Simulation summary

| Formula | Symmetry | Method | Atomic volume [Å³ per atom] | measured |
|---|---|---|---|---|
| TiNb2Mo | Fm-3m, cubic | DFT (LDA) | 16 | - |
| L12 TiPd3 | - | DFT-r2SCAN | 15 | volume 13.94 Å³/atom (diffraction) |
| In4N3Sb | Pmm2, orthorhombic | DFT-HSE06 | 19 | - |
| InGeP | P3m1 | DFT-r2SCAN | 25 | - |